Computed values

r2SCAN with spin–orbit coupling predicts that electrons in the conduction band of orthorhombic Zn2MgS3 (Cmc21, No. 36) has a Seebeck coefficient at 600 K (doping 1e+18 per cm³) of -397 μV/K, a Seebeck coefficient at 600 K (doping 1e+19 per cm³) of -208 μV/K and a Seebeck coefficient at 600 K (doping 1e+20 per cm³) of -68 μV/K.

DFT (r2SCAN) gives tetragonal InNb14Ta (P4/mmm, No. 123) a reflectance (450 nm) of 52 %, a reflectance (550 nm) of 59 %, a reflectance (633 nm) of 67 % and a reflectance (650 nm) of 68 %.

r2SCAN+rVV10 predicts that rhombohedral GeSiC3 (R-3m, No. 166) has a volume of 10.3 Å³ per atom.

DFT (r2SCAN) predicts that Ba4Nb2WO12 (R3m) (remark: signs depend on the cell's orientation) has a Pockels coefficient (r22) of 3.00 pm/V, a Pockels coefficient (r33) of 2.13 pm/V, a Pockels coefficient (r51) of 1.62 pm/V and a Pockels coefficient (r13) of 0.35 pm/V.

DFT (r2SCAN) predicts that monoclinic Co3Ti4Y2N3 (C2/c, No. 15) has a net moment of 0.00 μB per atom.

r2SCAN+U gives triclinic MoScMg2O6 (P1, No. 1) a hole mass (at 16° from [10−1]) of 4.9 m_e and a hole mass (at 21° from b) of 8.0 m_e.

HSE06 with spin–orbit coupling gives hexagonal Ga2CuAgO4 (P-6m2, No. 187) a undoped conductivity over relaxation time (900 K) of 0.00044 ×10¹⁸ per Ω m s.

DFT (r2SCAN) predicts that a (100)-oriented tetragonal Pt2Pd4La surface (I4/mmm, No. 139) (terminated by 2 Pd, with LaPt2 beneath) has a work function of 4.34 eV.

DFT (r2SCAN) predicts that tetragonal Al2Au2PdNiTi2 (P-4m2, No. 115) has a resistivity times mean free path along worst axis of 12.7 ×10⁻¹⁶ Ω m².

r2SCAN+rVV10 gives tetragonal MgTe (P4/nmm, No. 129) a field gradient Vzz (Mg) of 0.79 ×10²¹ V/m², a field gradient's asymmetry (Mg) of 0.00, a quadrupole coupling size (Mg) of 3.80 MHz, a highest NQR line (Mg) of 1.14 MHz, a field gradient Vzz (Te) of -4.89 ×10²¹ V/m² and a field gradient's asymmetry (Te) of 0.00.

DFT (r2SCAN) gives trigonal CuNiSb2 (P-3m1, No. 164) a unscreened plasma energy of free electrons of 6.22 eV, a least unscreened plasma energy over polarisations of 5.18 eV, a lowest plasmon of 16.44 eV, a plasmonic quality −ε1/ε2 at 633 nm of 0.78, a sunlight absorbed by an opaque piece of 31 % and a daylight through a 10 nm film of 24 %.

PBEsol+DMFT predicts that rhombohedral Ni6Ca2SiC (R-3m, No. 166) has a largest lasting moment of a d shell in the paramagnet of 0.059 μB, a largest instantaneous moment of a d shell of 0.979 μB and a mass enhancement of the quasiparticles of 1.309.

hybrid DFT (HSE06) gives orthorhombic HfSe2 (Pnma, No. 62) a theoretical band gap of 0.81 eV. Experimentally, HfSe2 (P-3m1) has a band gap of 1.1 eV.

DFT (r2SCAN) gives triclinic Nb2Mg2O7 (P-1, No. 2) an energy above hull of 45 meV/atom, a cohesive energy of 6.24 eV/atom and a density of 4.12 g/cm³.

r2SCAN with spin–orbit coupling gives monoclinic ScK3S3 (C2/m, No. 12) a valence spin splitting of 0.00 meV, a valence spin splitting coefficient α of 0.00 eV Å, a conduction spin splitting of 0.00 meV and a conduction spin splitting coefficient α of 0.00 eV Å.

r2SCAN+D3(BJ) predicts that monoclinic Mo2TaS3Se3 (Cm, No. 8) (+1% biaxial strain in the (001) plane) has a density of states within about 0.2 eV of the Fermi level of 0.317 states/eV per atom, an energy relative to the unstrained cell of 1.313 meV/atom and a mean in-plane stress, positive in tension of 1.215 GPa.

DFT (r2SCAN) gives orthorhombic Ir5Mn (Amm2, No. 38) an elastic constant (C11) of 561 GPa, an elastic constant (C12) of 193 GPa, an elastic constant (C13) of 205 GPa, an elastic constant (C22) of 584 GPa, an elastic constant (C23) of 181 GPa and an elastic constant (C33) of 529 GPa.

r2SCAN with spin–orbit coupling gives valence-band holes in orthorhombic PbSO4 (Pnma, No. 62) a highest power factor over relaxation time (300 K) of 20 ×10¹⁰ W/(m K² s), a highest power factor over relaxation time (600 K) of 32 ×10¹⁰ W/(m K² s) and a highest power factor over relaxation time (900 K) of 36 ×10¹⁰ W/(m K² s).

DFT (r2SCAN) predicts that Rb4MgPu3O12 (Im-3m) has an effective density of valence states at 300 K of 3.2e+19 per cm³, a distance to the next valence band of its spin of 0.28 eV and a distance to the valence top of the other spin of 1.38 eV.

DFT (r2SCAN) gives monoclinic In4Rh2Ba3 (C2/m, No. 12) an elastic constant (C44) of 15.6 GPa, an elastic constant (C55) of 11.2 GPa, an elastic constant (C66) of 14.7 GPa, an elastic constant (C15) of 4.0 GPa, an elastic constant (C25) of 4.4 GPa and an elastic constant (C35) of 4.1 GPa.

r2SCAN+D3(BJ) gives orthorhombic GaInO3 (Cmc21, No. 36) (-0.75% uniaxial strain along [100]) a lowest optical phonon at the zone centre (negative if imaginary) of 71.45 cm⁻¹.

r2SCAN with spin–orbit coupling predicts that Co2ZnGa (P4/mmm) has an orbital moments (spins along a, Co) of 0.077 μB.

r2SCAN+rVV10 predicts that NiGe(001)/CoAsS(010) (remark: this method failed a lab check: work of separation) has a work of separation of 1.46 J/m².

DFT (r2SCAN) gives tetragonal NiHf4As (I422, No. 97) an energy of formation of -0.61 eV per atom.

DFT (r2SCAN) gives trigonal RhRb2F6 (P-3m1, No. 164) a mean electron mass of 30.00 electron masses.

HISS predicts that an As-on-Te substitution (As_Te) (site 1 of 4) in trigonal MoTaSe2Te2 (P3m1, No. 156) (1 in 12) (remark: doubtful) has a net spin moment of the cell of 6.517 μB and a largest spin moment on one atom of 0.631 μB.

DFT (r2SCAN) predicts that the (001) surface of Y3HfRh4 (P4/mmm) (ending in half a plane of Y over Rh) has a work function of 2.22 eV.

DFT (r2SCAN) predicts that Sr3Ni4Cu4 (I-43m) has a field gradient Vzz (Sr) of -8.04 ×10²¹ V/m², a field gradient's asymmetry (Sr) of 0.00, a quadrupole coupling size (Sr) of 59.3 MHz, a highest NQR line (Sr) of 9.88 MHz, a field gradient Vzz (Ni) of -1.54 ×10²¹ V/m² and a field gradient's asymmetry (Ni) of 0.00.

DFT (r2SCAN) predicts that monoclinic GdS2 (P21/c, No. 14) (at 300 K) has a median free path (heat carriers) of 20 nm, a median speed (heat carriers) of 2.4 km/s and a median lifetime (heat carriers) of 8.5 ps.

r2SCAN+U gives trigonal NiBiAtO6 (P-31c, No. 163) a distance to the next valence band of its spin of 0.34 eV.

r2SCAN+rVV10 predicts that Y4Bi2TeSe (P2/m) has a shear modulus of 39.2 GPa, a Young's modulus of 98.4 GPa, a Poisson ratio of 0.26, a density of 7.09 g/cm³, a hydrostatic bulk modulus of 67.1 GPa and a universal anisotropy index of 1.6.

r2SCAN shifted to the HSE06 gap gives Si19Te8 (R3c) a refractive index at long wavelengths of 4.27, an electronic permittivity of 18.2, a refractive index at 589 nm of 5.96, a birefringence at long wavelengths of 0.216, a birefringence at 589 nm of 0.344 and an onset of direct absorption at 1 per μm of 1.74 eV.